KTiF$_{2}$Cl$_{2}$ (P4/mmm) was studied in vdW-DF-cx, where its computed band gap equals 0.00 eV.
CaCd$_{2}$ (Imma) was studied in r²SCAN, where its rms displacement at 298 K (Ca, a) equals 0.127 Å, its rms displacement at 298 K (Ca, b) equals 0.117 Å, its rms displacement at 298 K (Ca, c) equals 0.128 Å, its rms displacement at 298 K (Cd, a) equals 0.111 Å, its rms displacement at 298 K (Cd, b) equals 0.149 Å and its rms displacement at 298 K (Cd, c) equals 0.117 Å.
Within a thermal average over PBEsol's bands (fitted to HSE06's), LiCd$_{2}$InS$_{4}$ (Cm) is found to have an electrons' conductivity mass on HSE06's bands of 0.249 mₑ.
Within r²SCAN, TiB (Pnma) is found to have a highest phonon frequency of 773 cm-1, a mean phonon frequency of 429 cm-1, a Debye temperature of the mean phonon frequency of 823 K, a widest phonon gap of 115 cm-1, a zero point energy of 79.7 meV/atom and an isochoric specific heat at 298 K of 0.596 J/(g K). Measurements on TiB (Pnma) find a Debye temperature of 662 K (calorimetric, traces of TiB2, low-temperature specific heat).
Within r²SCAN, Na4Y3BiO8 (R-3m) is found to have an electron mass (in the ab plane) of 2.2 m_e and an electron mass (along c) of 7.4 m_e.
Ni$_{7}$O$_{8}$ (Fm$\bar{3}$m) was studied in r2SCANh, where its magnetic moment equals 0.00 μB/atom.
Within r²SCAN, Zr$_{4}$Ti$_{2}$In$_{3}$N$_{3}$ (C2/c) is found to have an electrons per atom (filled shells, In 5p) of 2.2, a band centre from the Fermi level (filled shells, In 5p) of -2.96 eV, an electrons per atom (filled shells, N 2p) of 4.1 and a band centre from the Fermi level (filled shells, N 2p) of -5.48 eV.
Mg on Sc's site in Sr2ScGaS5 (Cmc21) (in the growth that favours it most) was studied in r2SCAN with HSE06 band edges, where its formation energy with Fermi level in mid gap equals 0.25 eV.
B33 ZrNi (Cmcm) was studied in r²SCAN, where its volume equals 16.5 Å³/atom. Experimentally, it has a volume of 16.65 Å³/atom (diffraction).
Within r²SCAN, YScSi$_{2}$O$_{7}$ (P2/c) is found to have a magnetic moment of 0.00 μB/atom.
Within r2SCAN+rVV10, amorphous HfSiO$_{x}$ (Hf:Si = 95:5) (remark: a learned potential made the glass; this method failed its lab check; its conductivities tend to be low) is found to have a Allen-Feldman thermal conductivity (100 K) of 0.405 W/(m K), a Allen-Feldman thermal conductivity (150 K) of 0.555 W/(m K), a Allen-Feldman thermal conductivity (200 K) of 0.669 W/(m K), a Allen-Feldman thermal conductivity (250 K) of 0.753 W/(m K), a Allen-Feldman thermal conductivity (400 K) of 0.890 W/(m K) and a Allen-Feldman thermal conductivity (500 K) of 0.933 W/(m K).
Within r²SCAN, tetragonal Pd₂PrSi₂ (I4/mmm, tetragonal) is found to have an absorption of a small sphere in water (400 to 700 nm) of 26 μm²/μm³ and an absorption of a small sphere in water (700 to 1350 nm) of 6.1 μm²/μm³.
Within r2SCAN+U, Cr2OCl2 (Fddd) is found to have an energy above hull of 51 meV/atom and a density of 3.36 g/cm³.
Nd2CoPtO6 (P21/c) (at 600 K) was studied in r2SCAN+U, where its median free path (heat carriers) equals 18 nm, its median speed (heat carriers) equals 2.6 km/s and its median lifetime (heat carriers) equals 6.6 ps.
Sc2CoAu (P4/mmm) was studied in r²SCAN, where its mean interband ε2 from 800 to 2500 nm equals 17.
TiGeO$_{4}$ (P2/c) was studied in r²SCAN, where its density equals 5.08 g/cm³, its energy above competing phases equals 142 meV/atom and its cohesive energy equals 5.75 eV/atom.
Within HSE, Ac$_{2}$SeTeH$_{2}$ (P$\bar{3}$m1) is found to have a volume of 23.4 Å³/atom.
Within HSE, the (11$\bar{2}$0) face of CdSe (P6$_{3}$mc) (top layer CdSe, then CdSe, from the bulk band edges) is found to have a surface electron affinity of 4.73 eV. When CdSe (wurtzite, P63mc) is measured, the surface electron affinity is 4.95 eV (300 K).
Ni$_{2}$PtZn (P4/mmm) was studied in r²SCAN, where its interband ε2 (3 eV) equals 11 and its interband ε2 (5 eV) equals 6.5.
Ca$_{2}$WO$_{5}$ (C2) was studied in GGA-PBEsol, where its volume equals 14.9 Å³/atom.
The (0001) face of MnPdTeO$_{6}$ (P$\bar{3}$1c) (top layer a half-occupied layer of Mn, then 3 O, from the bulk band edges) was studied in HSE, where its surface electron affinity equals 4.64 eV.
A nearest-neighbor Al$_\text{Si}$–Si$_\text{i}$ pair in diamond cubic Si was studied in r²SCAN (remark: Al_Si–Si_i(+2) has rearranged away from the named sites; Al_Si–Si_i(+1) has rearranged away from the named sites), where its transition level above valence band (+2/+1) equals -0.02 eV.
O$_\text{i}$ in NaLi$_{3}$SiO$_{4}$ (I4$_{1}$/a) was studied in HSE, where its transition level above valence band (+1/0) equals 0.83 eV, its transition level below conduction band (+1/0) equals 5.64 eV, its transition level above valence band (0/-1) equals 3.26 eV, its transition level below conduction band (0/-1) equals 3.21 eV, its transition level above valence band (-1/-2) equals 4.12 eV and its transition level below conduction band (-1/-2) equals 2.36 eV.
Within LDA, Pt$_{3}$Rh$_{3}$Al$_{2}$ (Pmmm) is found to have a formation energy of -0.60 eV/atom.
Li$_{2}$TlNp$_{3}$Se$_{6}$ (C2/m) was studied in r2SCAN+rVV10, where its volume equals 27.0 Å³/atom.
Within HSE, RbPbCl$_{3}$ (R$\bar{3}$) is found to have a computed smallest direct gap of 4.743 eV.
F$_\text{O}$ in SrSnSi$_{3}$O$_{9}$ (P$\bar{6}$c2) (12l site at (0.09, 0.4, 0.11), under the defect's most favorable growth conditions) was studied in r2SCAN with HSE06 band edges, where its formation energy with Fermi level in mid gap equals 0.91 eV.
Within HSE, K$_\text{i}$ in low quartz (SiO$_{2}$) (remark: the host may rearrange around K_i(-1)) is found to have a metastable transition level above valence band (0/-1) of 5.69 eV and a metastable transition level below conduction band (0/-1) of 2.09 eV.
Within r²SCAN, CoZnGe (P42/mmc) is found to have a unscreened plasma energy of free electrons of 5.68 eV, a least unscreened plasma energy over polarisations of 4.34 eV, a lowest plasmon of 16.54 eV, a sunlight absorbed by an opaque piece of 47 %, a daylight through a 10 nm film of 46 % and a width of hyperbolic range of 0.00 eV.
Within r2SCAN+rVV10 with HSE06 band edges, 1L-W$_{0.75}$Mo$_{0.25}$Te$_{2}$/1L-MoS$_{2}$ is found to have an electron barrier from the lower sheet into the upper of 0.501 eV.
TaWPt$_{6}$ (P$\bar{6}$m2) was studied in PET-OMat-S (machine-learned potential), where its shear modulus (Hill average) equals 95.17 GPa, its Young's modulus (Hill average) equals 254.5 GPa, its elastic constant C11 equals 394.7 GPa, its elastic constant C12 equals 194.6 GPa, its elastic constant C13 equals 187.0 GPa and its elastic constant C33 equals 417.6 GPa.
Within r²SCAN, VCrB4 (I-4m2) is found to have a states at the Fermi level per eV per atom of its element (V 3d) of 0.85, a states at the Fermi level per eV per atom of its element (Cr 3d) of 0.70 and a states at the Fermi level per eV per atom of its element (B 2p) of 0.076.